Computed values

Q: What does r²SCAN give for Np3UN4 [I4/mmm, no. 139]?
A: The U–N nearest-neighbor distance is 2.40 Å and the Np–N nearest-neighbor distance is 2.46 Å.

Task: estimate the r2SCAN+rVV10 result for GaNaI2 [P4/mmm, no. 123].
Answer: distance to the convex hull 73 meV atom⁻¹, atomisation energy per atom 2.63 eV per atom, ρ 4.27 g/cm3 and spin-orbit-corrected formation energy per atom -0.854 eV per atom

Q: What does r²SCAN give for neodymium dititanate [P21, no. 4] (remark: 4f levels left out)?
A: The distance to the convex hull is 0.0 meV atom⁻¹ and the ρ is 6.04 g/cm3.
As measured, Nd2Ti2O7 (P21/m) has a density of 5850 kg/m³.

Q: What does r²SCAN give for Ti2MoSn [P4/mmm]?
A: The number of electrons in occupied 3d states per Ti atom is 2.9, the EF-referenced center of mass of the occupied Ti 3d partial DOS is -1.75 eV, the number of electrons in occupied 4d states per Mo atom is 5.5, the EF-referenced center of mass of the occupied Mo 4d partial DOS is -1.88 eV, the number of electrons in occupied 5s states per Sn atom is 1.3 and the EF-referenced center of mass of the occupied Sn 5s partial DOS is -8.66 eV.

Task: estimate the r2SCAN+rVV10 result for CdMgSiS4 [I-4, no. 82].
Answer: K0 39 GPa

Task: estimate the r2SCAN with HSE06 band edges result for a vacancy on the oxygen sublattice in Y4GeO8 [Pnma, no. 62] (Wyckoff position 4c at (0.12, 0.25, 0.78), growth conditions giving the defect its lowest formation energy) (remark: further charges may be stable).
Answer: formation energy (charge +2, Fermi level at VBM) -3.25 eV, formation energy (charge +1, Fermi level at VBM) -0.07 eV and formation energy (charge 0, Fermi level at VBM) 3.95 eV

Task: estimate the r²SCAN result for the random-alloy phase of Si1−xGex (x = 0.5) [Fd-3m, no. 227].
Answer: mean separation between nearest-neighbor silicon atoms 2.37 Å, average nearest-neighbor distance d(Si–Ge) 2.40 Å and mean separation between nearest-neighbor germanium atoms 2.44 Å

Task: estimate the r²SCAN result for a random alloy of Al1.25As0.75O3 [R-3c] (remark: The cell didn't keep the structure that is given, since its atoms moved up to 2.1 Å from their sites, so its values are those of a distorted form; The semilocal gap was 0.09 eV narrower at other k-points than at the end members' valleys, so the gap is too wide by about that).
Answer: ΔH_mix 156.7 meV atom⁻¹, regular-solution coefficient of the mixing energy 1.671 eV per shared site, ρ 3.84 g/cm3 and relative volume of mixing ΔV_mix/V_Vegard -0.1 %

Task: estimate the r2SCAN + SOC result for AlNi2Zr2Sb [I-42d, no. 122] (remark: The undoped crystal's own electrons and holes change the coefficient by 10 μV/K or more up to 10¹⁹ per cm³ at 600 K and up to 10²⁰ at 900 K, and the second set's often at heavier doping and lower temperature too. Those values, of which some even have their sign reversed, hang on the gap, and on giving electrons and holes the same relaxation time. HSE06 gives these bands a gap of 0.71 eV).
Answer: undoped Seebeck coefficient at 600 K -384 uV/K and undoped Seebeck coefficient at 900 K -316 uV/K

Task: estimate the r²SCAN result for NpBaO3 [Pm-3m, no. 221].
Answer: mean atomic volume 17.4 Å3/atom

Task: estimate the r²SCAN result for SnTiZrC [P-3m1, no. 164] (remark: metallic, and in good metals electrons carry most of the heat).
Answer: B/G 1.52, longitudinal wave speed cL 6.21 km/s, shear wave velocity 3.68 km/s, Debye-averaged speed of sound 4.07 km/s, Debye temperature TD 477 K and κ_min 1.2 W m-1 K-1

Q: What does r2SCAN+U give for NpTlRbBr6 [P-31c, no. 163]?
A: The magnitude of the Np spin magnetic moment with spin-orbit coupling is 2.84 μ_B and the net spin moment μS from a spin-orbit calculation is 2.88 μB per formula unit.

Q: What does r²SCAN give for Li2NaCl3 [I4/mmm, no. 139]?
A: The mean atomic volume is 18.7 Å3/atom.

Q: What does r2SCAN with HSE06 band edges give for fluorine on the oxygen site in grossite (CA2) (8f site at (0.12, 0.25, 0.65))?
A: The no. of unpaired e⁻ (charge +1) is 0.00, the no. of unpaired e⁻ (charge 0) is 1 and the no. of unpaired e⁻ (charge -1) is 0.00.

Task: estimate the r²SCAN result for ZnMgLaCa [P4mm, no. 99].
Answer: density of states at the Fermi level 0.88 per eV per atom

Task: estimate the revTPSS result for WTiO4 [I41md].
Answer: DOS near EF (about ±0.4 eV) 0.519 states/eV per atom

Task: estimate the r²SCAN result for the (011) surface of perovskite SrIrO3 [Pnma].
Answer: work function φ 3.87 eV
When SrIrO3 (orthorhombic perovskite, Pnma) is measured, the work function is 5.3 eV (film, XPS secondary electron cut-off).

Q: What does r2SCAN+rVV10 give for Cs2HgSiCl6 [Fm-3m]?
A: The distance to the convex hull is 89 meV atom⁻¹, the atomisation energy per atom is 3.11 eV per atom, the ρ is 3.85 g/cm3 and the spin-orbit-corrected formation energy per atom is -1.603 eV per atom.

Task: estimate the r²SCAN result for Ni4Yb5Ge10 [P4/mbm, no. 127].
Answer: Yb-5d N(EF) per eV per Yb atom 0.36, Yb-4f N(EF) per eV per Yb atom 1.42, Ni-3d N(EF) per eV per Ni atom 0.41, Ge-4s N(EF) per eV per Ge atom 0.045 and Ge-4p N(EF) per eV per Ge atom 0.28

Task: estimate the B3LYP result for sulfur on the bromine site in PdCs2I2Br4 [I4/mmm, no. 139] (substituted fraction x = 1/16).
Answer: computed largest energy gap near the Fermi level 1.501 eV, computed HOMO-LUMO gap 1.501 eV, M_tot per cell 1 μ_B and maximum atom-resolved spin moment 0.460 μ_B

Q: What does r2SCAN+rVV10 give for PmNa3Cl6 [R3, no. 146]?
A: The mean atomic volume is 26.1 Å3/atom.

Task: estimate the r²SCAN result for potassium metaarsenate [P-1, no. 2].
Answer: distance to the convex hull 0.0 meV atom⁻¹, atomisation energy per atom 4.12 eV per atom and ρ 3.06 g/cm3

Q: What does r²SCAN give for Ir2MnZr3 [Cmmm, no. 65]?
A: The density of states at the Fermi level with spin-orbit coupling is 0.84 per eV per atom and the E_coh with spin-orbit coupling is 6.08 eV per atom.

Task: estimate the TASK result for Cs2SrZnBi2 [P-4m2].
Answer: hole conductivity effective mass (directional harmonic mean) 0.686 m0